Within r²SCAN+U shifted to the HSE06 gap, Sr$_{2}$CoRuO$_{6}$ (No. 12) is found to have a calculated offset of the absorption onset above the band gap of 0.27 eV, a lowest photon energy with direct absorption coefficient α$_{dir}$ ≥ 10 μm⁻¹ of 2.49 eV, an α$_{dir}$(589 nm) of 0.00 per μm and an ideal solar cell efficiency for a 0.5 μm thick absorber with direct absorption only of 12.8 %.

CaScF$_{5}$ (No. 15) was studied in r2SCAN, where its hole polaron coupling constant (Froehlich alpha) equals 14.0 and its mean LO phonon frequency ω$_{LO}$ equals 54 meV.

FeTi6N4 (Cmcm) was studied in HSE06, where its calculated energy band gap equals 0.00 eV.

Ca2IrAl3 (P63/mmc) was studied in PBEsol with spin–orbit coupling, where its electron-phonon resistivity at 300 K equals 44.0 μΩ·cm.

Within r²SCAN+U, BaCoF$_{5}$ (No. 19) is found to have a formation energy relative to the convex hull of 0.0 meV/atom and a density of 4.92 g/cc.

Y3RhAgPdGa3 (P-6) (+0.75% uniaxial strain along [11-20]) was studied in HSE06, where its calculated energy band gap equals 0.00 eV.

Within r2SCAN, a neutral Se vacancy defect in Nd$_{2}$O$_{2}$Se (No. 164) (Se-rich growth conditions) is found to have a formation energy of the unrelaxed defect of 4.86 eV and a change in the non-4f part of the net moment of 0.0 μB.

Ca$_{6}$In$_{2}$O (No. 225) was studied in r2SCAN, where its modulus of elasticity in shear equals 12.9 GPa, its Young's modulus E equals 34.7 GPa, its ν equals 0.34, its density equals 3.28 g/cc, its bulk modulus under hydrostatic loading equals 36.8 GPa and its universal elastic anisotropy index equals 17.

Within r2SCAN, Li$_{3}$ReH$_{8}$ (No. 121) is found to have a conduction-band effective mass of 1.20 mₑ.

C$_{5}$H$_{9}$NO$_{2}$PbS (No. 4) was studied in r²SCAN+rVV10 shifted to the HSE06 gap, where its static index of refraction (electronic only) equals 1.93, its high-frequency dielectric constant equals 3.74, its n(589 nm) equals 1.99, its birefringence in the long-wavelength limit equals 0.107, its Δn at 589 nm equals 0.138 and its Abbe value equals 22.

Pr2C2H (C2/m) was studied in r2SCAN, where its mean atomic volume equals 17.5 Å³/atom.

Pd5Hg (Cmmm) (on the lattice of Pd5Zn) was studied in r2SCAN, where its average nearest-neighbor distance ⟨d$_{NN}$⟩ equals 2.707 Å and its average distance from the Hg site to its 12 nearest neighbors equals 2.758 Å.

Sr2CdSn3 (Cm) was studied in PBEsol, where its electron-phonon resistivity at 300 K equals 88.7 μΩ·cm.

Within r²SCAN+rVV10, the SrAl$_{4}$O$_{7}$(100) (C2/c)/InSe(0001) (P6$_{3}$/mmc) interface is found to have a work of separation (WoS) of 0.292 J m⁻², a shortest nearest-neighbour distance across the interface of 3.13 Å and an interface dipole of -0.211 eV.

Measurements on MgO (Fm-3m) find a C11 of 286 GPa (single crystal, 298 K, adiabatic), a C12 of 92 GPa (single crystal) and a C44 of 154.6 GPa (single crystal, 298 K). MgO (Fm-3m) was studied in r2SCAN, where its second-order elastic constant C$_{11}$ equals 311 GPa, its second-order elastic constant C$_{12}$ equals 94.7 GPa and its second-order elastic constant C$_{44}$ equals 157 GPa.

Co(0001) on YVO4(100) (zircon structure) was studied in r²SCAN+rVV10 with HSE06 band edges, where its Schottky barrier Φ$_{n}$ equals 0.428 eV.

Sc$_{5}$AsTe$_{5}$ (No. 12) was studied in r²SCAN+rVV10, where its reflectance at 450 nm equals 36 %, its reflectance at 550 nm equals 35 %, its reflectance at 633 nm equals 32 % and its reflectance at 650 nm equals 32 %.

Pd$_{3}$Au$_{3}$Te$_{8}$ (No. 166) was studied in r²SCAN+rVV10, where its real dielectric function ε$_{1}$(633 nm) equals -1.1 and its imaginary relative permittivity (2nk) at 633 nm equals 13.

Mg4NiRh (Cmmm) (-3% biaxial strain in the (010) plane, other dimensions held) was studied in PET-OMat-S (machine-learned potential) (remark: without LO-TO splitting), where its maximum zone-center phonon frequency (no LO-TO splitting) equals 334 1/cm.

Within r2SCAN, Au$_{3}$As (No. 221) (remark: doubtful) is found to have an average high-frequency dielectric constant of 15.54 and a long-wavelength index of refraction (isotropic average) of 3.942.

Within r2SCAN, the (010) surface of Ca$_{4}$MgRh (No. 15) (2 Ca termination above Mg) is found to have a γ$_{surf}$ of 0.45 J m⁻².

Ba2NiTe4O10Cl2 (P-1) (at 300 K) was studied in r²SCAN+U, where its upper cut-off frequency enclosing 50% of the integrated spectral thermal conductivity κ(ω) equals 37 1/cm and its upper cut-off frequency enclosing 90% of the integrated spectral thermal conductivity κ(ω) equals 248 1/cm.

Within r2SCAN, Sc$_{4}$CBi$_{2}$N (No. 164) is found to have a modulus of elasticity in shear of 53.0 GPa, a Young's modulus E of 135 GPa, a ν of 0.28, a density of 7.09 g/cc, a bulk modulus under hydrostatic loading of 101 GPa and a universal elastic anisotropy index of 0.25.

In the lab, FeGe (cubic B20, P213) shows a saturation moment per atom of 0.5 μB. In the lab, FeGe (hexagonal, P6/mmm) shows an ordered moment of 1.67 μB (for Fe, 4.2 K). FeGe (No. 123) was studied in r2SCAN, where its site magnetic moment (max.) equals 1.93 μB, its magnetization equals 0.00 T, its magnitude of the spin polarization at the Fermi level equals 0.00 % and its min(E$_{non}$-FM) − E$_{FM}$ equals -8 meV per magnetic atom.

Within r2SCAN, V$_{4}$Zn$_{5}$ (No. 139) (remark: without LO-TO splitting) is found to have a maximum zone-center phonon frequency (no LO-TO splitting) of 304 1/cm.

Within r2SCAN, YNiAuSi$_{2}$ (No. 119) is found to have a real dielectric function ε$_{1}$(633 nm) of 2.4 and an imaginary relative permittivity (2nk) at 633 nm of 12.

Holes in TaVO5 (Pnma) was studied in HSE06 with spin–orbit coupling, where its thermoelectric power (TEP) at room temperature with doping of 1e+18 per cubic centimetre equals 689 uV/K, its thermoelectric power (TEP) at room temperature with doping of 1e+19 per cubic centimetre equals 490 uV/K, its thermoelectric power (TEP) at room temperature with doping of 1e+20 per cubic centimetre equals 293 uV/K and its thermoelectric power (TEP) at room temperature with doping of 1e+21 per cubic centimetre equals 104 uV/K.

In the lab, P (white, I-43m) shows a shear modulus of 1.77 GPa, a Young's modulus of 4.61 GPa and a Poisson's ratio of 0.335. Within rVV10, P (No. 10) is found to have a polycrystalline shear modulus in the Voigt-Reuss-Hill approximation of 19.09 GPa, an E$_{VRH}$ of 48.00 GPa and a ν$_{VRH}$ of 0.257.

Within r2SCAN, VW$_{3}$Mo$_{2}$ (No. 65) is found to have a second-order elastic constant C$_{11}$ of 459 GPa, a second-order elastic constant C$_{12}$ of 178 GPa, a second-order elastic constant C$_{13}$ of 221 GPa, a second-order elastic constant C$_{22}$ of 501 GPa, a second-order elastic constant C$_{23}$ of 176 GPa and a second-order elastic constant C$_{33}$ of 447 GPa.

Ca$_{5}$As$_{8}$ (No. 12) was studied in r²SCAN+rVV10, where its formation energy relative to the convex hull equals 17 meV/atom, its cohesive energy (E$_{coh}$) equals 3.73 eV atom⁻¹ and its density equals 4.07 g/cc.

NaCaSnCl$_{3}$F$_{2}$ (No. 8) was studied in r2SCAN, where its net spin moment equals 0.00 μ_B/atom.

Within r²SCAN+rVV10, Fm-3m NiSi2(110) on Pnma Ca3AsN(100) (remark: this method failed a lab check: work of separation) is found to have a work of separation (WoS) of 0.98 J m⁻².